Computed values

Q: What does r2SCAN meta-GGA give for LaCoCu (P-6m2)?
A: The highest magnetic moment on any atom is 1.58 Bohr magnetons, the magnetization is 0.19 T, the absolute value of the spin polarization at EF is 18 % and the energy of the lowest non-ferromagnetic order relative to the ferromagnetic state is 32 meV per magnetic atom.

Task: estimate the DFT (PBEsol) result for PdZnF6 (R-3) (remark: doubtful).
Answer: orientation-averaged linear thermal expansion coefficient αL(300 K) 18.54 ×10⁻⁶ K⁻¹

Task: estimate the r²SCAN, of the electrons alone, at long wavelengths result for NiGeS (Cc).
Answer: refr. index 4.322 and refractive index anisotropy (Δn) 0.357

As measured, Mo2B (I4/mcm) has a volume of 12.15 Å³/atom (diffraction).
Task: estimate the r²SCAN+rVV10 result for CuAl2-type dimolybdenum boride.
Answer: cell volume per atom 12 Å³ per atom

Task: estimate the r2SCAN meta-GGA result for Rb2Ca(TeO3)2 (R-3m).
Answer: total magnetic moment per atom 0.0 μ_B/atom

Measurements on Ga2AlN3 (alloy, P63mc) find a band gap of 4.09 eV (film, photoluminescence peak).
Q: What does HSE06 hybrid DFT give for Ga2AlN3 (I-4m2) (-1% biaxial strain in the (001) plane)?
A: The computed minimum direct band gap is 3.809 eV.

Task: estimate the r²SCAN+rVV10 result for zinc perrhenate (P-3m1).
Answer: ΔEf -1.7 eV/atom

Q: What does optB86b-vdW give for BiInS2Cl2 (P21/m)?
A: The total magnetic moment per atom is 0.0 μ_B/atom.

Task: estimate the PBE0 result for zinc metaphosphate (C2/c).
Answer: total magnetic moment per atom 0.0 μ_B/atom

Task: estimate the r2SCAN meta-GGA result for SrNiGa3 (Cmcm).
Answer: cell volume per atom 19 Å³ per atom

Task: estimate the HSE06 hybrid DFT result for AgAl3Te5 (P1).
Answer: computed minimum direct energy gap 2.48 eV and volumetric mass density 4.85 g cm⁻³

Task: estimate the r2SCAN meta-GGA result for LiEuCl3 (Cmcm).
Answer: computed minimum direct energy gap 1.10 eV